Simulation summary

## Ge1 Pd1 Se1 (Pca2<sub>1</sub>, no. 29)
HSE06 hybrid DFT results
calculated E<sub>gap</sub>: 0.0 eV

## YPt6Cu6 (Immm)
r2SCAN meta-GGA results
reflectance at a wavelength of 450 nm: 57 %
reflectance at a wavelength of 550 nm: 60 %
reflectance at a wavelength of 633 nm: 62 %
reflectance at a wavelength of 650 nm: 63 %

## C<sub>4</sub>H<sub>9</sub>CdCl<sub>3</sub>N<sub>2</sub>O (P2<sub>1</sub>/c, no. 14)
r2SCAN+rVV10 results
incompressibility: 16 GPa

## Ga2 O1 Ti6 (Fm-3m, no. 225)
HSE06 hybrid DFT results
enthalpy of formation: -0.9 eV/atom

## Ba1 Co2 O8 V2 (R-3, no. 148)
r2SCAN+U results
K/μ: 1.81
longitudinal wave velocity: 5.21 km/s
transverse acoustic velocity: 2.94 km/s
average sound velocity: 3.27 km/s
characteristic Debye temperature Θ: 416 K
minimum lattice thermal conductivity κ<sub>min</sub>: 1.1 W/mK

## Ag2 Cu1 F7 Fe1 (C2/c, no. 15)
r2SCAN+U and HSE06 results
static k value: 9

## Al4 Ga1 Ir1 Sc1 (P4/mmm, no. 123)
r2SCAN meta-GGA results
incompressibility: 113 GPa

## Si2(CN2)N2 (Aea2)
r2SCAN meta-GGA results
enthalpy of formation: -0.8 eV/atom

## Ag1 Al1 Se2 (P-4m2, no. 115)
r2SCAN+D3(BJ) results
calculated E<sub>g</sub> (direct): 1.345 eV
lab value: Ag1 Al1 Se2 (chalcopyrite, I-42d): band gap 2.55 eV

## K1 Pa1 S1 Se2 (P4/mmm, no. 123)
HSE06 hybrid DFT results
calculated E<sub>gap</sub>: 1.6 eV

## Cl1 Fe1 O1 (Pmmn, no. 59), calculated at 600 K
r2SCAN+U+rVV10 results
frequency at which the normalised accumulated lattice thermal conductivity for 100 nm crystallites reaches 50%: 86 cm^-1
frequency at which the normalised accumulated lattice thermal conductivity for 100 nm crystallites reaches 90%: 349 cm^-1

## Cu1 Mg2 Zr1 (P4/mmm, no. 123)
r2SCAN meta-GGA results
net spin moment: 0.0 μB per atom

## Ba2 Ga1 Pd4 Zn3 (P-4m2, no. 115), neutral zinc-on-palladium antisite defect (site 3 of 3), 30 atoms per supercell
r2SCAN meta-GGA results
average DOS within approximately ±0.4 eV of the Fermi level: 0.443 states/eV per atom

## B1 Cu1 Ir1 (Fdd2, no. 43)
r2SCAN meta-GGA results
atomic volume: 12 A^3/atom
lab value: volume 11.74 Å³/atom (diffraction)

## La2 Ni1 S1(001) (Cmcm, no. 63), 4.1 Å slab
DFT (PBEsol) results
remark: doubtful
average DOS within approximately ±0.2 eV of the Fermi level: 0.899 states/eV per atom

## Fr2CoF5 (Pmmm)
HSE06 hybrid DFT results
calculated E<sub>g</sub> (direct): 4.11 eV
calculated E<sub>gap</sub> with SO coupling: 4.05 eV

## platinum substitution for titanium at the TiN(001)/InP(001) interface, 1.43·10¹⁴ at./cm²
r2SCAN meta-GGA results
remark: the contact is strongly strained; an idealized interface; this method failed its lab check on Si and Ge
segregation energy from bulk TiN: -4.22 eV

## antiperovskite Co<sub>3</sub>InN
HSE06 hybrid DFT results
lowest optical phonon frequency at Γ (imaginary shown as negative): 172.6 cm^-1

## ZnWO3F2 (Cmcm), O on F's site
r2SCAN with HSE06 band edges results
zero-phonon line for electron capture in charge state 0: 3.14 eV
reorganization energy for electron capture by the q = 0 defect: 1.67 eV
mean phonon energy of the q → q − 1 electron-capture transition with q = 0: 46 meV
lower bound on the electron–phonon coupling strength (Huang–Rhys S) for electron capture at defect charge 0: 36.5
classical electron capture barrier for charge state 0: 0.32 eV
luminescence band maximum for radiative capture of an electron by the defect with charge 0: 1.46 eV

## α-Bi<sub>2</sub>Te<sub>3</sub>, r2SCAN+rVV10 optimized structure
G0W0@PBE results
calculated E<sub>gap</sub>: 0.8 eV
lab value: band gap 0.13 eV (trigonal)

## Al1 Cs1 H6 Na1 Rb1 (F-43m, no. 216), +1% isotropic strain within the (001) plane
r2SCAN meta-GGA results
lowest optical phonon frequency at Γ (imaginary shown as negative): 83.73 cm^-1
direction-averaged optical dielectric constant: 3.270
long-wavelength refractive index n<sub>∞</sub> averaged over polarisation directions: 1.808
signed birefringence (n<sub>ε</sub> − n<sub>ω</sub>): -0.005

## C10H4Br2N4S4 (P21/c), at 4 GPa
rVV10 results
atomic volume: 13 A^3/atom
lab value: C10H4Br2N4S4 (P21/c) at ambient pressure: volume 15.41 Å³/atom (296 K, diffraction)

## Ag1 S2 Sb1 (P2<sub>1</sub>/m, no. 11)
r2SCAN+rVV10 results
energy above the hull (EAH): 45 meV atom⁻¹
E<sub>coh</sub> per atom: 3.24 eV/atom
density: 5.42 g/cm^3
SOC-corrected formation energy: -0.208 eV/atom
lab value: Ag1 S2 Sb1 (miargyrite, C2/c): density 5.29 g/cm³ (X-ray density from unit cell); Ag1 S2 Sb1 (phase not stated): formation enthalpy -103 kJ/mol (298 K, EMF)

## 1T-VCl<sub>2</sub>
revTPSS results
remark: it relaxed far from the starting structure
site-resolved spin magnetic moment of V: 2.32 Bohr magnetons

## Fe10 Ge2 Sb1 Sn2 Ti3 V2 (I4/mmm, no. 139)
r2SCAN meta-GGA results
enthalpy of formation: -0.1 eV/atom

## N3 S1 Y4 (R-3m, no. 166)
r2SCAN meta-GGA results
reflectance at a wavelength of 450 nm: 18 %
reflectance at a wavelength of 550 nm: 9 %
reflectance at a wavelength of 633 nm: 12 %
reflectance at a wavelength of 650 nm: 20 %

## MgSO4 (Cmcm), F on O's site, site 8f at 0 0.25 0.06, in the growth that favours it most
r2SCAN with HSE06 band edges results
ΔE<sub>f</sub>(q = +1) with the Fermi energy at the VBM: -1.33 eV
ΔE<sub>f</sub>(q = 0) with the Fermi energy at the VBM: 2.06 eV
ΔE<sub>f</sub>(q = -1) with the Fermi energy at the VBM: 5.91 eV

## KRu2Sb2 (I4/mmm), neutral Ru vacancy, Ru-rich
r2SCAN+rVV10 results
defect formation enthalpy ΔH<sub>f</sub>: 0.2 eV

## F6 Si1 V1 (R-3, no. 148)
r2SCAN+U results
single-crystal elastic constant C11: 73.4 GPa
single-crystal elastic constant C12: -13.7 GPa
single-crystal elastic constant C13: 30.5 GPa
single-crystal elastic constant C33: 97.0 GPa
single-crystal elastic constant C44: 63.1 GPa
single-crystal elastic constant C14: -31.1 GPa

## As4 Eu3 Ga2 (C2/c, no. 15)
r2SCAN+rVV10 results
incompressibility: 53 GPa

## CsHfSe2F (P21/m)
r2SCAN+rVV10 results
nearest-neighbour Hf–F distance: 1.97 angstrom
nearest-neighbour Hf–Se distance: 2.62 angstrom
nearest-neighbour Cs–F distance: 2.89 angstrom

## amorphous Si<sub>40</sub>N<sub>40</sub>O<sub>20</sub>, antimony substitutional on silicon, arithmetic mean over sites
HSE06 hybrid DFT results
remark: this method missed its lab check in oxides; a learned potential made the glass
vertical CTL (+1 → 0) vs. VBM: 3.33 eV
vertical defect level below E<sub>c</sub>, charge state +1 to 0: 1.37 eV
vertical CTL (0 → +1) vs. VBM: 0.17 eV
vertical defect level below E<sub>c</sub>, charge state 0 to +1: 4.52 eV
vertical CTL (0 → -1) vs. VBM: 2.86 eV
vertical defect level below E<sub>c</sub>, charge state 0 to -1: 1.82 eV